Reported measurements

NaZnSb (P4/nmm, Z = 2, diffraction) | experimental | volume of the conventional unit cell 147.7 Å³, or 24.61 Å³ per atom
SiO2 (β-quartz (high temperature), P6222, 9 atoms per cell, high-temperature phase) | experimental | volume of the conventional unit cell 118.1 Å³, or 13.12 Å³ per atom
C8H4F2IN2 (P-1, Z = 2, 100 K, diffraction) | experimental | volume of the conventional unit cell 456.4 Å³, or 13.42 Å³ per atom
Ti3InC (perovskite, Pm-3m, Z = 1, carbon content approximate) | experimental | volume of the conventional unit cell 74.46 Å³, or 14.89 Å³ per atom
NaAlSiO4 (P32, Z = 3, 300 K, diffraction) | experimental | volume of the conventional unit cell 282.3 Å³, or 13.44 Å³ per atom
CeB4 (UB4 type, P4/mbm, Z = 4, X-ray diffraction) | experimental | volume of the conventional unit cell 212.3 Å³, or 10.62 Å³ per atom
AgC6O2N2H5S (P21/c, Z = 4, 293 K, diffraction) | experimental | volume of the conventional unit cell 735.4 Å³, or 10.81 Å³ per atom
CuC4O2N10H12 (P21/c, 58 atoms per cell, 294 K, diffraction) | experimental | volume of the conventional unit cell 541.3 Å³, or 9.33 Å³ per atom
Er2MoO6 (C2/c, 72 atoms per cell, diffraction) | experimental | volume of the conventional unit cell 906 Å³, or 12.58 Å³ per atom
C7H11NOS (P-1, 42 atoms per cell, 292 K, diffraction) | experimental | volume of the conventional unit cell 377.6 Å³, or 8.99 Å³ per atom
ThTe (Pm-3m, 2 atoms per cell, diffraction) | experimental | volume of the conventional unit cell 56.53 Å³, or 28.27 Å³ per atom
TbCuAl (ZrNiAl type, P-62m, Z = 3) | experimental | volume of the conventional unit cell 173.6 Å³, or 19.29 Å³ per atom
K2SmMoPO8 (Ibca, Z = 8, 298 K, diffraction) | experimental | volume of the conventional unit cell 1706 Å³, or 16.41 Å³ per atom
Sr3CaRu2O9 (P21/c, Z = 4, diffraction) | experimental | volume of the conventional unit cell 788.4 Å³, or 13.14 Å³ per atom
K4Au6S5 (hexagonal, P-62c, Z = 2, single crystal, X-ray diffraction) | experimental | volume of the conventional unit cell 791.7 Å³, or 26.39 Å³ per atom
AcClO (P4/nmm, 6 atoms per cell, diffraction) | experimental | volume of the conventional unit cell 127.9 Å³, or 21.31 Å³ per atom
KI (Fm-3m, Z = 4, starting material, X-ray diffraction) | experimental | volume of the conventional unit cell 352.8 Å³, or 44.10 Å³ per atom
TiTe (hexagonal, P63/mmc, 4 atoms per cell) | experimental | volume of the conventional unit cell 81.85 Å³, or 20.46 Å³ per atom
MgO (Fm-3m, 8 atoms per cell, powder, 298 K, fine-grained sample, X-ray camera) | experimental | volume of the conventional unit cell 74.71 Å³, or 9.34 Å³ per atom
Cs3Tb2Br9 (Cs3Tl2Cl9 type, R-3c, hexagonal axes, 84 atoms per cell, Guinier powder diffraction) | experimental | volume of the conventional unit cell 3137 Å³, or 37.35 Å³ per atom
K2Dy4Cu4S9 (C2/m, Z = 2, diffraction) | experimental | volume of the conventional unit cell 805.4 Å³, or 21.20 Å³ per atom
HoTl3 (ordered Cu3Au type, Pm-3m, 4 atoms per cell) | experimental | volume of the conventional unit cell 101.7 Å³, or 25.41 Å³ per atom
PH11C5N2O5 (P-1, Z = 2, 120 K, diffraction) | experimental | volume of the conventional unit cell 447.1 Å³, or 9.31 Å³ per atom
K2NaCrF6 (elpasolite, Fm-3m, 40 atoms per cell) | experimental | volume of the conventional unit cell 566.6 Å³, or 14.17 Å³ per atom
BP (cubic, F-43m, 8 atoms per cell) | experimental | volume of the conventional unit cell 93.58 Å³, or 11.70 Å³ per atom
Li2Pr2Ge3 (Cmcm, 28 atoms per cell, 200 K, diffraction) | experimental | volume of the conventional unit cell 575 Å³, or 20.53 Å³ per atom
C5H5CuIN2 (P-1, 28 atoms per cell, 200 K, diffraction) | experimental | volume of the conventional unit cell 337.1 Å³, or 12.04 Å³ per atom
C16H22N2O5 (P1, Z = 1, 293 K, diffraction) | experimental | volume of the conventional unit cell 422.4 Å³, or 9.39 Å³ per atom
SrZnSe2O6 (P21/c, Z = 4, 293 K, diffraction) | experimental | volume of the conventional unit cell 621.1 Å³, or 15.53 Å³ per atom
NdSi2Rh2 (I4/mmm, 10 atoms per cell, diffraction) | experimental | volume of the conventional unit cell 164.8 Å³, or 16.48 Å³ per atom
BaNb4O6 (P4/mmm, 11 atoms per cell, X-ray diffraction) | experimental | volume of the conventional unit cell 143.6 Å³, or 13.06 Å³ per atom
NaTaGeO5 (C2/c, Z = 4, 295 K, diffraction) | experimental | volume of the conventional unit cell 412.1 Å³, or 12.88 Å³ per atom